{"compound": "perovskite KZnF3", "method": "HSEsol", "computed min. direct gap [eV]": 8.08}
{"compound": "NiO2", "space_group": "P63mc, #186", "method": "DFT-HSE06", "computed min. direct gap [eV]": 2.78, "bandgap calculated with spin–orbit coupling (SOC) [eV]": 2.52}
{"compound": "CsLiCeSe3", "space_group": "P21/m, #11", "method": "DFT-HSE06", "computed min. direct gap [eV]": 1.96, "bandgap calculated with spin–orbit coupling (SOC) [eV]": 1.71, "computed min. direct gap (incl. SOC) [eV]": 1.79}
{"compound": "rock salt SrTe", "system": "on the r2SCAN+rVV10 structure", "method": "G₀W₀@r2SCAN", "computed min. direct gap [eV]": 4.11, "measured": "smallest direct gap = 3.6 eV (optical spectroscopy)"}